Reported measurements

[measured] ReH4NO4 (I41/a, 40 atoms per cell, 120 K, diffraction): unit cell volume = 448 Å³
[measured] TiTe2 (CdI2 type, P-3m1, Z = 1, X-ray diffraction): unit cell volume = 80 Å³
[measured] Sc3CoC4 (orthorhombic high-temperature phase, Immm, Z = 2, powder X-ray diffraction): unit cell volume = 178 Å³
[measured] K2LiAlF6 (P-3m1, 30 atoms per cell, diffraction): unit cell volume = 376 Å³